Simulation summary

## tetragonal Cu2PdCoN (P4/mmm)
HSEsol results
net moment: 0.40 μB per atom

## tellurite (TeO2), +0.8% uniaxial strain along [001]
HSE06+D3 results
calculated smallest direct gap: 3.460 eV
experiment: unstrained TeO2 (Pbca): optical gap 3.7 eV (optical absorption)

## rhombohedral Cu8Mg3Sc (R3m)
DFT-r2SCAN results
states at the Fermi level: 0.55 per eV per atom

## V2Se3, neutral vacancy on the Se sublattice (site 1 of 3) in a sheet, 30-atom cell
DFT-HSE06 results
calculated widest gap near the Fermi level: 0.278 eV
calculated gap between filled and empty levels: 0.278 eV

## triclinic GaCu2Cl6 (P-1)
r²SCAN+rVV10 results
distance to the next valence band of its spin: 0.14 eV

## Hf3Zr2S2Se8 (Cm), sheet, 1 layer
rVV10 results
cleavage energy: 0.38 J/m²

## monoclinic Zr4N(10-2) surface (P2/m)
DFT-r2SCAN results
surface energy: 1.80 J/m²

## tetragonal MnHfSi (P4/nmm)
DFT-r2SCAN results
sizes of spin moments (with spin-orbit coupling, Mn): 2.46 μB